First-principles data

According to GGA-PBEsol, a (010) slab of Zr<sub>3</sub>Ru<sub>2</sub>Si<sub>4</sub> (space group C2/m) (t<sub>film</sub> = 6.0 Å) has a calculated energy band gap of 0.0 eV.
According to HSE, K3Y3TiS8 (space group R-3m) has a calculated energy band gap of 2.3 eV.
According to HSE, K<sub>2</sub>HfF<sub>6</sub> (space group Fm-3m) has a calculated energy band gap of 9.3 eV.
According to r²SCAN, TiMoGe (space group Pnma) (under an applied pressure of 5 GPa) has a calculated energy band gap of 0.0 eV.
At the HSE level, Ti4AlC2As (space group P-6m2) shows a calculated energy band gap of 0.0 eV.
According to r²SCAN, Mn<sub>6</sub>Fe (space group I4/mmm) has a calculated energy band gap of 0.0 eV.
According to HSE, Sb<sub>4</sub>Te<sub>2</sub>Se (space group R-3m) (remark: without spin-orbit coupling) has a calculated energy band gap of 0.0 eV.
At the HISS level, GeZr<sub>2</sub>S<sub>3</sub>Se<sub>3</sub> (space group P3m1) (biaxially strained by +1.5% in the (10-10) plane, cell otherwise fixed) shows a calculated energy band gap of 0.8 eV.
At the HSE level, CaTiF<sub>6</sub> (space group Fm-3m) shows a calculated energy band gap of 7.1 eV.
At the HSE level, Cr<sub>7</sub>Se<sub>8</sub> (space group C2/m) shows a calculated energy band gap of 0.0 eV.
At the G0W0 with spin-orbit coupling level, Cs2AgTaS4 (space group Fddd) shows a calculated energy band gap of 4.2 eV.
According to HSE, C9H10ClN3O (space group P-1) has a calculated energy band gap of 4.3 eV.
According to r²SCAN, La3Cu4Si4 (space group Immm) has a calculated energy band gap of 0.0 eV.
At the GW (G0W0 from r2SCAN) level, KLiMg<sub>2</sub>Bi<sub>2</sub> (space group P4mm) shows a calculated energy band gap of 1.1 eV.
According to HSE, ScBiO<sub>4</sub> (space group Cmmm) (under an applied pressure of 4 GPa) has a calculated energy band gap of 2.1 eV.
At the HSE level, CaMo(BO<sub>3</sub>)<sub>2</sub> (space group C2/c) shows a calculated energy band gap of 2.1 eV.
According to G0W0 from r2SCAN, rhombohedral Sb2Te3 (space group R-3m) (on the r2SCAN+rVV10 structure) has a calculated energy band gap of 0.5 eV. Experiment gives it a band gap of 0.3 eV (rhombohedral).
At the HSE level, a (110) thin film of Al<sub>2</sub>Se<sub>3</sub> (~7 Å thick, outermost Se replaced by S) shows a calculated energy band gap of 3.4 eV.
According to HSE, Rb2TlS2 (space group Cmc21) has a calculated energy band gap of 0.0 eV.
At the GGA-PBEsol level, Li<sub>3</sub>AgH<sub>4</sub>Se<sub>4</sub> (space group P2) shows a calculated energy band gap of 2.0 eV.
According to HSE, LiMgAuSe2 (space group Pccm) has a calculated energy band gap of 2.8 eV.
At the r²SCAN level, Hf3Ni5 (space group Cmcm) shows a calculated energy band gap of 0.0 eV.
At the GGA-PBEsol level, AlIn<sub>5</sub>P<sub>4</sub>Sb<sub>2</sub> (space group Cm) shows a calculated energy band gap of 0.0 eV.
At the HSE level, La<sub>6</sub>CoSn<sub>2</sub> (space group P-62m) (biaxially strained by -0.75% in the (0001) plane) shows a calculated energy band gap of 0.0 eV.
At the TM level, VCrP (space group P-62m) (at the lattice parameters of TiCrP) shows a calculated energy band gap of 0.0 eV.
According to GW (G0W0 from r2SCAN), BaAl(BO<sub>3</sub>)F<sub>2</sub> (space group P-62c) has a calculated energy band gap of 9.9 eV. As measured, it has an optical gap of 7.52 eV (UV absorption edge).
According to HSE, K3Tm2ScSe6 (space group C2/m) (remark: 4f levels left out) has a calculated energy band gap of 2.6 eV.
At the r²SCAN level, BaLa (space group P4/nmm) shows a calculated energy band gap of 0.0 eV.
According to HSE, Ba4O3 (space group R-3m) has a calculated energy band gap of 0.0 eV.
At the DD-r2SCANH with spin-orbit coupling level, Sc<sub>2</sub>Zr<sub>2</sub>O<sub>7</sub> (space group Amm2) shows a calculated energy band gap of 5.5 eV.
According to r²SCAN, Sr<sub>2</sub>IrRhZn<sub>4</sub> (space group Amm2) (+3.38% shear, axes [001] and [100]) has a calculated energy band gap of 0.0 eV.
According to HSE, Sn<sub>4</sub>S<sub>3</sub>Se (space group Amm2) has a calculated energy band gap of 0.6 eV. Experiment gives SnS0.75Se0.25 (alloy, orthorhombic, Pnma) a smallest direct gap of 1.2 eV (film, UV-Vis transmission).